Compound; Space group; System; Theory; Calculated smallest direct gap [eV]; observed
Al2GaBAs4; P-42m; +2.4% biaxial strain in the (001) plane, other dimensions held; HSE06@PBE; 1.348; -
GaBP₂; P4̄m2; under biaxial strain of -1.5% in the (001) plane; rSCAN; 0.968; -
Al₃GaSb₂As₂; Cmm2; +3.6% (001) biaxial strain, out-of-plane dimension fixed; SCAN; 0.530; -
BaZnOSe; Pm; under biaxial strain of +1.5% in the (001) plane; HSE03; 1.824; -
sphalerite-type cadmium telluride; -; +2.4% strain along [110], no Poisson relaxation; HSE; 1.437; unstrained CdTe (zincblende, F-43m): band gap 1.56 eV (300 K)
half-Heusler TiRhSb; -; -; HSE; 2.454; -
ScAgSe₂; P3̄m1; under biaxial strain of +1.5% in the (0001) plane; GW (G0W0@PBEsol); 2.035; -
Sc₂InN₃; I4/mmm; uniaxial strain ∥ [001]: -1.2%; GGA-PBE; 0.555; -
wurtzite CdS; P63mc; at 2 GPa; TASK; 2.788; CdS (P63mc) at ambient pressure: band gap 2.42 eV
defect chalcopyrite zinc thiogallate; -; at the lattice parameters of CdGa₂S₄; GGA-PBEsol; 1.954; -
ordered Ge₂.₅Si₀.₅N₄; I4̄; [100]–[001] shear strain: +4.5%; HSE06@PBE; 3.267; -
In2AlN3; Imm2; -; DFT-LDA; 0.820; -
magnesium oxide; Fm3̄m; -; HSEsol; 6.074; band gap 7.7 eV (approximate)
rock-salt calcium sulfide; Fm3̄m; under biaxial strain of -0.8% in the (111) plane; PBE0@PBE; 5.058; unstrained CaS (NaCl type, Fm-3m): smallest direct gap 5.34 eV (single crystal, 2 K, direct gap at X point)
Sn₂Ge₃SiN₈; Cm; +1.5% (001) biaxial strain, out-of-plane dimension fixed; vdW-DF-cx; 0.937; -
zinc-blende gallium phosphide; -; -; GGA-PBEsol; 1.803; smallest direct gap 2.78 eV (E0 end point of the alloy series)